First-principles data

Within a hybrid's calculation of manganese's light (HSE06 ΔSCF on r²SCAN+U's structure, scaled to measurement), CaThBr6 [Pmma] is found to have an Eem(Mn²⁺) of 1.868 eV.